At the r2SCAN level, Ta5Mo3 in C2/m shows a states at the Fermi level per eV per atom of its element (Ta 5d) of 0.68 and a states at the Fermi level per eV per atom of its element (Mo 4d) of 0.55.

At the r2SCAN+SOC level, TaFeP in Pnma (remark: The undoped crystal's own electrons and holes change the coefficient by 10 μV/K or more up to 10²¹ per cm³ at 300 K, up to 10²¹ at 600 K and up to 10²¹ at 900 K, and the second set's often at heavier doping and lower temperature too. Those values, of which some even have their sign reversed, hang on the overlap, and on giving electrons and holes the same relaxation time. r2SCAN can close a real gap. HSE06 gives these bands no gap) shows a undoped Seebeck coefficient (a, 300 K) of 0 μV/K, a undoped Seebeck coefficient (a, 600 K) of -1 μV/K, a undoped Seebeck coefficient (a, 900 K) of -4 μV/K, a undoped Seebeck coefficient (b, 300 K) of -13 μV/K, a undoped Seebeck coefficient (b, 600 K) of -18 μV/K and a undoped Seebeck coefficient (b, 900 K) of -16 μV/K.

According to r2SCAN with HSE06 band edges, Ge (001) with an IrO2 overlayer (remark: this method failed a lab check: a barrier's change between two nitrides or other such compounds on Si or Ge) has an electron barrier of 0.759 eV and a hole barrier of -0.107 eV.

According to r2SCAN, Sr2Au6Sn3 in P-62m has an absorption of a small sphere in water (400 to 700 nm) of 23 μm²/μm³ and an absorption of a small sphere in water (700 to 1350 nm) of 5.2 μm²/μm³.

At the HSE06 level, the (1 0 1) surface plane of Ba2OTe in P4/nmm (terminated by Te over Ba, from the bulk band edges) shows a surface electron affinity of 2.56 eV.

At the r2SCAN level, SmO(OH) in P21/m shows a distance to the next valence band of 0.34 eV.

At the MS0 level, In2BNP2 in Cm (remark: doubtful: it includes the strain energy of another functional's geometry) shows a formation energy of -0.07 eV per atom.

According to r2SCAN, MnFe2B4 in Immm has a net magnetic moment of 0.00 μB per atom.

At the MEAM (force field) level, Co7Ni in Fm-3m shows a volume of 11.0 Å³ per atom.

According to HSE06, the (110) surface of zinc-blende GaN in F-43m (ending in GaN over GaN, from the bulk band edges) has a surface ionization energy of 6.52 eV. Experiment gives GaN (P63mc) a surface ionisation energy of 7.5 eV (p-type; sum of electron affinity and band gap).

At the r2SCAN level, the (10-10) surface plane of PuNi5 in P6/mmm (terminated by Ni over 2 Ni) shows a work function of 4.85 eV.

According to r2SCAN, CaSiP2 in P41212 has an energy above hull of 14 meV/atom, a cohesive energy of 4.19 eV/atom and a density of 2.55 g/cm³.

At the r2SCAN+rVV10 with HSE06 band edges level, an aluminum substitutional on zinc in ordered Cd0.5Zn0.5Se in I-42d (defect formation energy minimized over growth conditions) shows a formation energy with Fermi level in mid gap of -0.50 eV.

At the r2SCAN level, Zr3NiAu2Zn3 in P-62m shows a colour CIELAB (L*) of 80, a colour CIELAB (a*) of -1, a colour CIELAB (b*) of 4 and a colour CIELAB (C*) of 5.

At the LDA level, antifluorite Mg2Sn in Fm-3m shows a volume of 24.5 Å³ per atom. Experimentally, Mg2Sn (Fm-3m) has a volume of 25.80 Å³/atom (diffraction).

At the HSE06 level, tetragonal InGaAs2 (100) [zincblende (110)] on top of tetragonal AlInAs2 (112) [zincblende (110)], fit 4 (remark: not checked against measurements) shows a valence offset (film less substrate) of 0.26 eV and a conduction offset (film less substrate) of -0.57 eV.

According to r2SCAN+rVV10, C4H12O6P2 in P-1 has a nearest neighbours (H–O) of 1.01 Å, a nearest neighbours (C–H) of 1.09 Å and a nearest neighbours (P–O) of 1.51 Å.

According to r2SCAN, the (30-31) surface plane of GdIr3B2 in P6/mmm has a work function of 4.28 eV.

At the MGGAC level, SnHg2ZnTe4 in P-4m2 shows a calculated smallest direct gap of 1.179 eV.

At the HSE06 level, TiNb3S6 in P6322 shows a hole mass in the heaviest direction of 0.24 m_e, a hole density of states mass of 0.15 m_e and an effective density of valence states at 300 K of 1.5e+18 per cm³.

At the PET-OMat-S (machine-learned potential) level, Pt3Rh3Mg4In2 in Pmma (2 + 2 superlattice) shows a formation energy of -0.60 eV per atom.

According to r2SCAN, Rb2PdTeSe in Imm2 (remark: doubtful) has a hole mass (harmonic mean over directions) of 1.147 m_e.

At the r2SCAN+SOC level, conduction-band electrons in PrAuGe in P63mc (remark: The undoped crystal's own electrons and holes change the coefficient by 10 μV/K or more up to 10²¹ per cm³ at 300 K, up to 10²¹ at 600 K and up to 10²¹ at 900 K, and the second set's often at heavier doping and lower temperature too. Those values hang on the overlap, and on giving electrons and holes the same relaxation time. r2SCAN can close a real gap. In the DFT code and without spin-orbit coupling, HSE06 gives these bands no gap) shows a Seebeck coefficient at 300 K (doping 1e+18 per cm³) of -7 μV/K, a Seebeck coefficient at 300 K (doping 1e+19 per cm³) of -7 μV/K, a Seebeck coefficient at 300 K (doping 1e+20 per cm³) of -7 μV/K and a Seebeck coefficient at 300 K (doping 1e+21 per cm³) of -10 μV/K.

According to HSE06, Sb substituting for Zn in CdZnSi2P4 in I-4 (1 in 5) has a calculated widest gap near the Fermi level of 0.744 eV and a calculated gap between filled and empty levels of 0.000 eV.

At the r2SCAN level, VPd9Zn2 in P4/mmm shows a bulk modulus of 175 GPa.

According to r2SCAN, Hf2Zn3Al in P63/mmc has an interband ε2 (3 eV) of 12 and an interband ε2 (5 eV) of 11.

According to BLYP, ScO2 in C2/m (ε_[100] = -1.5%, uniaxial) (remark: without LO-TO splitting) has a highest zone-center phonon frequency of 848 cm⁻¹.

At the r2SCAN+rVV10 level, a hexagonal TaSi2 (0001)/hexagonal CdSe (10-10) stack (remark: this method failed a lab check: work of separation) shows a work of separation of 1.27 J/m².

According to r2SCAN, In2Ga2Al3As7 in R3m has a mean electron effective mass of 0.07 electron masses.

At the r2SCAN+rVV10 shifted to the HSE06 gap level, BaSrVS4 in P21/m shows a calculated onset above band gap of 0.01 eV, an onset of direct absorption at 10 per μm of 1.46 eV, a direct absorption at 589 nm of 1.1 per μm and an efficiency of an ideal solar cell 0.5 μm thick by direct absorption of 30.5 %.

At the PET-OMAD-S (machine-learned potential) level, MgHg4S5 in R3m shows a lowest optical phonon at the zone centre (negative if imaginary) of 18.04 cm⁻¹.

According to r2SCAN+rVV10, La6InSe5 in C2/m has a reflectance (450 nm) of 21 %, a reflectance (550 nm) of 32 %, a reflectance (633 nm) of 32 % and a reflectance (650 nm) of 34 %.